r2SCAN+rVV10 run on PuBrCl [P3m1] finished: absolute local spin moment on Pu including SOC = 4.95 Bohr magnetons, net spin moment μS from a spin-orbit calculation = 5.86 μB per formula unit
r2SCAN with HSE06 band edges run on Y2Mo3O12 (yttrium molybdenum oxide) [P-42_1m], N(O) defect, site 4e at 0.37 0.87 0.69, in the growth that favours it most finished: formation energy at the VBM for charge state +1 = 2.58 eV, formation energy at the VBM for charge state 0 = 3.52 eV, formation energy at the VBM for charge state -1 = 5.92 eV
r2SCAN+rVV10 with HSE06 band edges run on 2D heterostructure MoSeS/MoSeTe finished: band offset CBM(MoSeS) − CBM(MoSeTe) = -0.854 eV
r2SCAN run on intermetallic BaNiZn2Ga [P4/mmm] finished: abs(CQ) for Ni = 5.92 MHz, highest nuclear quadrupole resonance frequency of nickel = 2.96 MHz, electric field gradient Vzz at Zn = -11.3 ×10²¹ V/m², quadrupole asymmetry parameter for zinc = 0.02, abs(CQ) for Zn = 33.4 MHz, highest nuclear quadrupole resonance frequency of zinc = 10.0 MHz
r2SCAN+U run on Ni2Mo3O8 (nickel molybdenum oxide) [P6_3mc] (remark: the magnetic order is undecided) finished: highest magnetic moment on any atom = 1.70 Bohr magnetons, magnetisation μ0M = 0.33 T, energy of the lowest non-ferromagnetic order relative to the ferromagnetic state = -1 meV per magnetic atom [observed: ordered moment 1.1 μB (hexagonal, polar honeycomb M2Mo3O8 type, single crystal, for Ni, 2 K, single-crystal neutron diffraction)]
PET-OMat-S (machine-learned potential) run on VRu4Ge3 [I4/mmm] finished: isotropic shear modulus μ (Hill approximation) = 72.98 GPa, Young's modulus (Voigt–Reuss–Hill average) = 196.5 GPa, single-crystal elastic constant C11 = 308.2 GPa, single-crystal elastic constant C12 = 177.9 GPa, single-crystal elastic constant C13 = 148.9 GPa, single-crystal elastic constant C33 = 345.4 GPa
r2SCAN run on CuAg2Ga8 [Immm] finished: shear modulus μ = 17.5 GPa, Young's modulus of elasticity = 48.2 GPa, Poisson's ratio = 0.38, density = 7.10 g cm⁻³, bulk modulus B = 65.4 GPa, universal anisotropy index A^U = 0.41
r2SCAN+U run on Cu2FeAlO5 (copper iron aluminum oxide) [Pna2_1] finished: enthalpy of formation = -1.71 eV per atom
r2SCAN run on nitrogen substituting for germanium at the Al(001)/Ge(001) interface, 1.55×10¹⁴ per cm² (remark: another sort of site lies lower; an idealized interface; this method failed its lab check) finished: electron injection barrier at the contact = 0.19 eV, Schottky barrier height for holes = 0.16 eV
HSE06 run on Ba4TiN4 [P-1], interstitial H finished: (1+/1-) CTL above the VBM = 1.10 eV, (1+/1-) CTL below the CBM = 0.57 eV
r2SCAN shifted to the HSE06 gap run on Y3ONTe2 [Pnma] finished: calculated onset–gap separation (E_onset − E_gap) = 0.26 eV, direct absorption edge (α = 10 μm⁻¹) = 2.27 eV, direct absorption coefficient at 589 nm = 1.8 per μm, theoretical maximum power conversion efficiency of a 0.5 μm thick solar cell from direct absorption = 20.8 %
HSE06 run on Lu10CuAu [I4/mmm], +1.2% uniaxial strain along [001] finished: density of electronic states g(E) within roughly 0.4 eV on either side of the Fermi level = 0.992 states/eV per atom, E_strained − E_unstrained = 0.795 meV atom⁻¹, stress along the uniaxial loading direction (positive for tension) = 0.680 GPa